{"compound": "tetragonal MoO₄Sr", "method": "a hybrid's calculation of manganese's light (HSE06 ΔSCF on r2SCAN+U's structure, scaled to measurement)", "Mn²⁺ photoluminescence (PL) energy [eV]": 2.23}
{"compound": "B₂MgO₆Sr₂", "space_group": "C2/m", "method": "a hybrid's calculation of manganese's light (HSE06 ΔSCF on r2SCAN+U's structure, scaled to measurement)", "Mn²⁺ photoluminescence (PL) energy [eV]": 1.823}
{"compound": "SrCaI4", "space_group": "P2/m", "method": "a hybrid's calculation of manganese's light (HSE06 ΔSCF on r2SCAN+U's structure, scaled to measurement)", "Mn²⁺ photoluminescence (PL) energy [eV]": 2.01}
{"compound": "AlCa₂MgS₈ScSi", "space_group": "P2₁/m", "system": "ion: Mn2+, site: Ca", "method": "a hybrid's calculation of manganese's light (HSE06 ΔSCF on r2SCAN+U's structure, scaled to measurement)", "Mn²⁺ photoluminescence (PL) energy [eV]": 2.03}